Simulation summary

* MgP2 (magnesium phosphide) (space group Cmce): HSE06 + SOC undoped conductivity over relaxation time (a, 900 K) 0.0012 ×10¹⁸ per Ω m s, undoped conductivity over relaxation time (b, 900 K) 0.0017 ×10¹⁸ per Ω m s, undoped conductivity over relaxation time (c, 900 K) 0.00096 ×10¹⁸ per Ω m s
* Co-Cu-Al compound CoCuAl2 (space group P4/mmm): LDA formation energy -0.44 eV/atom
* La-Cu-Ag-In compound La3Cu2AgIn3 (space group P-62m): r2SCAN states at the Fermi level per eV per atom of its element (La 5d) 1.02, states at the Fermi level per eV per atom of its element (La 4f) 0.071, states at the Fermi level per eV per atom of its element (Cu 3d) 0.084, states at the Fermi level per eV per atom of its element (Ag 4d) 0.041, states at the Fermi level per eV per atom of its element (In 5s) 0.020, states at the Fermi level per eV per atom of its element (In 5p) 0.43
* K6OBr4 (space group R-3c): r²SCAN+rVV10 energy above hull 0.0 meV/atom, cohesive energy 3.08 eV/atom, density 2.75 g/cm³
* Sc-Au-Zn compound ScAu3Zn2 (space group P-3m1): r2SCAN unscreened plasma energy of free electrons 5.40 eV, least unscreened plasma energy over polarisations 4.32 eV, lowest plasmon 11.59 eV, plasmonic quality −ε1/ε2 at 633 nm 0.95, sunlight absorbed by an opaque piece 27 %, daylight through a 10 nm film 32 %
* GdAlTiO5 (space group Pbam): r²SCAN+U (remark: the magnetic order is undecided) largest atomic moment 6.87 μB
* NiAl (space group P3m1), (11-20) surface, 4.1 Å film: PBEsol work function 4.41 eV; vs observed: NiAl (Pm-3m): work function 4.8 eV (single crystal, (110) face)
* Ba2CaZn6 (space group P6/mmm): r2SCAN interband ε2 (3 eV) 4.5, interband ε2 (5 eV) 4.1
* ordered Rb0.5K0.5C (space group Pnma): HSE06 calculated least direct gap 5.06 eV, calculated band gap with spin-orbit coupling 5.03 eV
* PbNiCr2O8 (lead nickel chromium oxide) (space group P-3m1): r²SCAN+U field gradient Vzz (Cr) 1.52 ×10²¹ V/m², field gradient's asymmetry (Cr) 0.00, quadrupole coupling size (Cr) 5.52 MHz, highest NQR line (Cr) 2.76 MHz
* CuGeSe3 (space group C2/m): r²SCAN+rVV10 permittivity at 633 nm (ε1) 5.6, permittivity at 633 nm (ε2) 7.7
* melilite-type Ba2CuGe2O7(110) surface, Ba-terminated, with 2 O beneath, from the bulk band edges: HSE06 surface ionization energy 5.41 eV